Formula & Space group & System & Theory & Volume per atom [Å³ per atom] & experiment \\
\hline
Li$_{2}$LaCeSe$_{4}$ & P2/m & - & r²SCAN+rVV10 & 25 & - \\
C$_{32}$H$_{28}$MnO$_{10}$ & P$\bar{1}$ & - & r²SCAN+rVV10 & 10 & - \\
Fe$_{2}$OCl$_{2}$ & Fddd & - & r²SCAN+U & 17 & - \\
C$_{12}$H$_{11}$BrO$_{2}$ & P2$_{1}$ & - & r²SCAN+rVV10 & 10 & - \\
In4AlGaN6 & Pm & -1% uniaxial strain along [100] & GGA-PBEsol & 14 & - \\
BaAs$_{2}$ & Pc & - & r²SCAN+rVV10 & 29 & volume = 28.99 Å³/atom (diffraction) \\
orpiment (As$_{2}$S$_{3}$) & - & - & optB86b-vdW & 23 & volume = 23.14 Å³/atom (diffraction) \\
MgMoN2 & P63/mmc & +3% biaxial strain in the (0001) plane & GGA-PBEsol & 10 & unstrained MgMoN2 (P63/mmc): volume = 9.68 Å³/atom (298 K, diffraction) \\
Ti2NbN3 & Immm & - & PET-MAD-S 1.6 (machine-learned potential) & 10 & - \\
BiMnO(PO$_{4}$) & P$\bar{1}$ & - & r²SCAN+U & 13 & BiMnO(PO4) (P21/c): volume = 13.35 Å³/atom (diffraction) \\
AgMg$_{2}$InSe$_{4}$ & Cm & - & r²SCAN+rVV10 & 27 & - \\
FeP4 & C2221 & - & r2SCAN meta-GGA & 14 & volume = 14.13 Å³/atom (diffraction) \\
Mg$_{7}$NiMn$_{6}$O$_{14}$ & R$\bar{3}$ & - & r²SCAN+U & 10 & - \\
Zr3Co2AuAl3 & P-62m & - & r2SCAN meta-GGA & 17 & - \\
ordered In$_{0.25}$Ga$_{0.75}$N & Pmm2 & - & BEEF-vdW & 13 & - \\
Ti2WAl5 & Pmmm & - & MACE-MPA-0 (machine-learned potential) & 16 & - \\